Calculated properties

HSE06 hybrid DFT predicts that NaLaOsO₆ (space group P312) has a theoretical least direct gap of 2.21 eV, a theoretical band gap with spin-orbit coupling of 2.12 eV and a theoretical least direct gap with spin-orbit coupling of 2.15 eV.
HSE06 hybrid DFT predicts that Cu₂BeGeTe₄ (space group I4̄) has a theoretical least direct gap of 1.03 eV, a theoretical band gap with spin-orbit coupling of 0.47 eV and a theoretical least direct gap with spin-orbit coupling of 0.79 eV.
HSE06 hybrid DFT gives PbFePuO₆ (space group P3̄1c) a theoretical least direct gap of 2.11 eV.
HSE06 hybrid DFT gives In7S10 (space group R32) a theoretical least direct gap of 2.72 eV and a theoretical band gap with spin-orbit coupling of 2.66 eV.
r2SCAN+rVV10 gives TlCuScBr₆ (space group C2) a theoretical least direct gap of 0.46 eV and a theoretical band gap with spin-orbit coupling of 0.39 eV.
HSE06+D3 gives B1 aluminum nitride a theoretical least direct gap of 7.80 eV, a density of 4.28 g/cm³ and an energy above competing phases of 59 meV/atom. Experimentally, AlN (F-43m) has a smallest direct gap of 5.93 eV (film, spectroscopic ellipsometry). Experimentally, AlN (phase not stated) has a density of 3.26 g/cm³ (298 K, hexagonal).
r2SCAN+rVV10 gives BaLuCuSe₃ (space group Cmcm) a theoretical least direct gap of 1.40 eV.
HSE06 hybrid DFT predicts that RbAuSe (space group Cmcm) has a theoretical least direct gap of 2.99 eV, a theoretical band gap with spin-orbit coupling of 2.55 eV and a theoretical least direct gap with spin-orbit coupling of 2.88 eV.
HSE06 hybrid DFT predicts that HfCoRuGa (space group F4̄3m) has a theoretical least direct gap of 0.16 eV, a theoretical band gap with spin-orbit coupling of 0.15 eV and a theoretical least direct gap with spin-orbit coupling of 0.15 eV.
HSE06 hybrid DFT gives Ba₃Lu₂O₅F₂ (space group I4/mmm) a theoretical least direct gap of 5.11 eV, a theoretical band gap with spin-orbit coupling of 5.02 eV and a theoretical least direct gap with spin-orbit coupling of 5.02 eV.
HSE06 hybrid DFT predicts that Ba₃Ta₂O₈ (space group R3̄m) has a theoretical least direct gap of 6.11 eV, a theoretical band gap with spin-orbit coupling of 6.06 eV and a theoretical least direct gap with spin-orbit coupling of 6.12 eV.
HSE06 hybrid DFT predicts that Ag₂V₃SeS₆ (space group Amm2) has a theoretical least direct gap of 0.93 eV.
HSE06 hybrid DFT gives BaW₂O₆ (space group C2/m) a theoretical least direct gap of 2.60 eV, a theoretical band gap with spin-orbit coupling of 2.48 eV, a density of 7.35 g/cm³ and an energy above competing phases of 56 meV/atom.
HSE06 hybrid DFT gives NH₄OCN (space group P4/nmm) a theoretical least direct gap of 6.40 eV and a theoretical band gap with spin-orbit coupling of 6.25 eV.
r2SCAN+rVV10 predicts that C₁₆H₁₂CoN₆S₂ (space group C2/c) has a theoretical least direct gap of 1.23 eV.
HSE06 hybrid DFT gives Tl2CoF6 (space group F-43m) a theoretical least direct gap of 2.73 eV.
r2SCAN meta-GGA gives LiY₄AgO₈ (space group Cmmm) a theoretical least direct gap of 1.64 eV.
HSE06 hybrid DFT gives ruthenium ditelluride (space group Pa3̄) a theoretical least direct gap of 1.02 eV.
r2SCAN meta-GGA predicts that BaMgPF (space group P4/nmm) has a theoretical least direct gap of 2.14 eV.
HSE06 hybrid DFT gives SrB2Se4 (space group R-3) a theoretical least direct gap of 3.21 eV and a theoretical band gap with spin-orbit coupling of 3.20 eV.
HSE06 hybrid DFT predicts that ordered TlIn₀.₅Ga₀.₅Se₂ (space group I4̄) has a theoretical least direct gap of 2.58 eV, a theoretical band gap with spin-orbit coupling of 2.04 eV and a theoretical least direct gap with spin-orbit coupling of 2.24 eV.
DFT (PBEsol) predicts that KScO₂ (space group R3̄m) has a theoretical least direct gap of 4.10 eV.
HSE06 hybrid DFT predicts that CaGeO3 perovskite (space group Pnma) has a theoretical least direct gap of 3.96 eV.
r2SCAN+rVV10 predicts that YPoBr (space group Pmmn) has a theoretical least direct gap of 1.37 eV and a theoretical band gap with spin-orbit coupling of 0.72 eV.